Calculated properties

Compound  Space group  Theory  Remark  Bulk over shear modulus  Longitudinal sound speed [km/s]  Transverse sound speed [km/s]  Mean sound speed [km/s]  Debye temperature [K]  Minimum lattice thermal conductivity [W/(m K)]  expt.
LaAgBiO  P4/nmm  r2SCAN  metallic, and in good metals electrons carry most of the heat  2.75  3.32  1.64  1.84  191  0.45  -
triclinic Cu2Mg7O9  P-1  r2SCAN  -  1.48  8.44  5.03  5.57  786  2.3  -
orthorhombic TiNb2Bi  Cmcm  r2SCAN  metallic, and in good metals electrons carry most of the heat  2.77  4.24  2.09  2.35  257  0.63  -
monoclinic La2PdGe  P2_1/m  r2SCAN  metallic, and in good metals electrons carry most of the heat  2.71  3.70  1.84  2.06  205  0.46  -
monoclinic ordered Ba0.5Ca0.5N2  C2  r2SCAN  -  2.03  4.74  2.59  2.89  343  0.88  -
BiCuO(AsO4)  P-1  r2SCAN  -  1.70  3.60  2.07  2.30  285  0.75  -
trigonal Sr2Pd3CuSi2  P3m1  r2SCAN  metallic, and in good metals electrons carry most of the heat  2.60  4.28  2.16  2.42  262  0.63  -
ScNi2In2  P-3m1  r2SCAN  metallic, and in good metals electrons carry most of the heat  1.98  4.93  2.71  3.02  346  0.85  -
trigonal MgScInBr6  P312  r²SCAN+rVV10  -  2.52  2.82  1.44  1.61  151  0.32  -
tetragonal La2MnPd9  P4/mmm  r2SCAN  metallic, and in good metals electrons carry most of the heat  3.13  4.20  1.99  2.24  257  0.68  -
C15 RbBi2  -  r²SCAN+rVV10  metallic, and in good metals electrons carry most of the heat  3.11  2.51  1.19  1.34  120  0.25  Debye temperature 127 K (single crystal, calorimetric, low-temperature specific heat)
orthorhombic La2Mg4IrPd  Amm2  r2SCAN  metallic, and in good metals electrons carry most of the heat  2.35  3.98  2.07  2.32  242  0.55  -